Measured properties

By experiment, one obtains for TlAlF4 (tP6, P4/mmm, Z = 1, 573 K) a cell volume V of 85.4 Å³.
By experiment, one obtains for Na3CuO3 (Cmce, Z = 24, diffraction) a cell volume V of 2159 Å³.
Measurements on CaNi2As2 (collapsed-tetragonal ThCr2Si2-type, I4/mmm, Z = 2, single crystal, 300 K, single-crystal XRD) yield a cell volume V of 163.1 Å³.
By experiment, one obtains for Li2BaGeSe4 (tetragonal, I-42m, Z = 2) a cell volume V of 404.4 Å³.
By experiment, one obtains for TaSe2 (6R, R3m, hexagonal axes, Z = 6, phase reported at Ta excess x 0.03-0.25) a cell volume V of 392.9 Å³.
Measurements on BaAl2Si2 (Pnma, 20 atoms per cell, 10 K, diffraction) yield a cell volume V of 462.5 Å³.
By experiment, one obtains for H7C3SBr3O (Cc, Z = 4, 225 K, diffraction) a cell volume V of 925.3 Å³.
By experiment, one obtains for UO2 (Fm-3m, Z = 4, X-ray diffraction) a cell volume V of 163.9 Å³.
Measurements on KZn4P3O12 (Pccn, Z = 4, diffraction) yield a cell volume V of 1091 Å³.
By experiment, one obtains for ThOs2 (MgCu2 type, Fd-3m, 24 atoms per cell) a cell volume V of 457.2 Å³.
By experiment, one obtains for Ca5(PO4)3F (fluorapatite, P63/m, 42 atoms per cell, single crystal, natural Durango crystal, minor Na, rare-earth, Cl) a cell volume V of 525.3 Å³.
Measurements on BH5C5NOF3 (P-1, Z = 2, 93 K, diffraction) yield a cell volume V of 324.8 Å³.
By experiment, one obtains for Al2Cu (θ', I4/mmm, 6 atoms per cell) a cell volume V of 94.67 Å³.
By experiment, one obtains for Zn4B6O13 (I-43m, 46 atoms per cell, 140 K, diffraction) a cell volume V of 417.3 Å³.
Measurements on Gd2O3 (Ia-3, Z = 16, single crystal, 300 K, single-crystal X-ray diffraction) yield a cell volume V of 1265 Å³.
By experiment, one obtains for HfS (hexagonal, P-6m2, Z = 1) a cell volume V of 33.88 Å³.